| formula | space group | system | functional | result | experiment |
|---|---|---|---|---|---|
| RbNa₂NbO₄ | No. 11 | (011) slab | DFT-r2SCAN | surface ionization potential (IP) 4.57 eV | - |
| Ca₃Si₈P₁₄ | No. 14 | (110) slab, terminated by P (out of CaP), with Ca (out of CaP), P, Si, P, P (out of CaP) and Si beneath and, on the other side, terminated by Ca (out of CaP), with P, P (out of CaP), Ca, Ca (out of CaP) and P beneath | DFT-r2SCAN | average surface formation energy 0.84 J/m2; directionally averaged mean tensile surface stress f 0.7 N/m | - |
| Ag2SnSbS4 | Pmn21 | - | r2SCAN+rVV10 | real permittivity ε′ at 633 nm 6.8; optical dielectric constant (imaginary part, 633 nm) 14 | - |
| Tl₃TaSe₂S₂ | No. 42 | - | r2SCAN+rVV10 | ΔE_hull 0.0 meV/atom; cohesive energy Ec 4.11 eV atom⁻¹; density 7.20 g/cm3; spin-orbit-corrected formation energy per atom -0.679 eV atom⁻¹ | - |
| C₁₂H₈N₂O₅ | No. 15 | - | DFT-HSE06 | computed minimum direct band gap 2.94 eV; computed band gap including spin-orbit coupling 2.94 eV | - |
| double perovskite Cs₂CuSbBr₆ | - | - | r2SCAN+rVV10 shifted to the HSE06 gap | long-wavelength refractive index 2.46; clamped-ion dielectric permittivity ε(∞) 6.04; index of refraction n for 589 nm light 3.04; photon energy at which the direct absorption coefficient reaches 1 μm⁻¹ 2.40 eV; computed absorption onset energy minus bandgap 1.26 eV; photon energy at which the direct absorption coefficient reaches 10 μm⁻¹ 2.40 eV | - |
| Ba₂IrO₃ | No. 71 | - | DFT-r2SCAN | λ 0.08; share of the total EPC constant due to the three lowest-frequency phonon branches 11 %; superconducting critical temperature Tc 0.00 K; anisotropic Tc 0.00 K; renormalized Sommerfeld coefficient γ0(1 + λep) 4.1 mJ/(K² mol of formula units); spin-summed density of states at the Fermi energy 0.27 per eV per atom | - |
| Sr₃WN₄ | No. 31 | vanadium replacing W, at the allowed chemical potentials that minimize its formation energy | r2SCAN with HSE06 band edges | energy of formation for net charge +1 with the electron chemical potential at the VBM 1.57 eV; energy of formation for net charge 0 with the electron chemical potential at the VBM 1.84 eV; energy of formation for net charge -1 with the electron chemical potential at the VBM 3.05 eV | - |
| high-pressure uranic oxide | - | - | DFT-r2SCAN | bulk modulus 88 GPa | - |
| BaSn₂Ge₂ | No. 139 | - | DFT (LDA) | volume per atom 26.8 Å³/atom | - |
| Pa₃Pd₂Si₄ | No. 12 | - | DFT-r2SCAN | ΔEf -0.71 eV atom⁻¹ | - |
| MoFe₄Pt | No. 216 | - | DFT-r2SCAN | ΔEf -0.03 eV atom⁻¹ | - |
| Ti₂Nb₄C₃Sb₃ | No. 15 | - | DFT-r2SCAN | Ti 3d PDOS at EF (states/eV/Ti atom) 0.48; Nb 4d PDOS at EF (states/eV/Nb atom) 0.44; C 2p PDOS at EF (states/eV/C atom) 0.084; Sb 5s PDOS at EF (states/eV/Sb atom) 0.022; Sb 5p PDOS at EF (states/eV/Sb atom) 0.22 | - |
| C₄H₆ClLiN₂ | No. 29 | - | r2SCAN+rVV10 | C11 10.5 GPa; C12 9.6 GPa; C13 3.0 GPa; C22 27.3 GPa; C23 3.7 GPa; C33 15.3 GPa | - |
| Ba₃Ga₂Al₄ | No. 187 | - | DFT-r2SCAN | density of states at the Fermi level 0.47 per eV per atom | - |
| dipotassium hexafluorozirconate (K₂ZrF₆) | No. 15 | - | DFT-r2SCAN | main component Vzz of the EFG tensor at K -1.25 ×10²¹ V/m²; EFG asymmetry parameter η at the K site 0.20; absolute value of the nuclear quadrupole coupling constant of potassium 1.82 MHz; highest ν_NQR(K) 0.919 MHz; main component Vzz of the EFG tensor at Zr 10.6 ×10²¹ V/m²; EFG asymmetry parameter η at the Zr site 0.86 | - |
| Ag₂ZnIn₂S₅ | No. 8 | F_S defect, Wyck. 2a, frac. coords. 0.71 0 0.47, most defect-favoring growth limit | r2SCAN with HSE06 band edges | energy of formation for net charge +1 with the electron chemical potential at the VBM 0.34 eV; energy of formation for net charge -1 with the electron chemical potential at the VBM 2.31 eV | - |
| In₄Sb₄SeS₃ | No. 8 | - | HSE06+D3 | electron effective mass m* 0.36 m_e | - |
| Am3Si4 | Immm | - | DFT-r2SCAN | Am 6d PDOS at EF (states/eV/Am atom) 0.50; Am 5f PDOS at EF (states/eV/Am atom) 0.64; Si 3p PDOS at EF (states/eV/Si atom) 0.15 | - |
| Li₅HF₄ | No. 166 | - | r2SCAN with spin–orbit coupling | spin splitting of the valence band 0.00 meV; valence-band spin-splitting strength αv 0.00 eV Å; conduction-band spin splitting 0.00 meV; conduction-band spin-splitting constant α 0.00 eV Å | - |
| TaW₂Mo₃ | No. 123 | - | DFT-r2SCAN | imaginary dielectric function ε2 (interband only) at 0.5 eV 21; imaginary dielectric function ε2 (interband only) at 0.75 eV 20; imaginary dielectric function ε2 (interband only) at 1 eV 29; imaginary dielectric function ε2 (interband only) at 1.25 eV 36; imaginary dielectric function ε2 (interband only) at 1.5 eV 35; imaginary dielectric function ε2 (interband only) at 2 eV 22 | - |
| MgCdZn₃S₅ | No. 160 | - | PET-OMat-S+D3(BJ) (machine-learned potential) | bulk modulus 68 GPa | - |
| SbS | No. 164 | - | r2SCAN+rVV10 | C11 92.9 GPa; C12 32.6 GPa; C13 23.1 GPa; C33 26.8 GPa; C44 18.3 GPa; C14 10.3 GPa | - |
| lithium metagallate (LiGaO₂) | No. 122 | - | HSEsol | computed Eg^dir 4.909 eV | LiGaO2 (Pna21): band gap = 5.6 eV (powder, optical band gap) |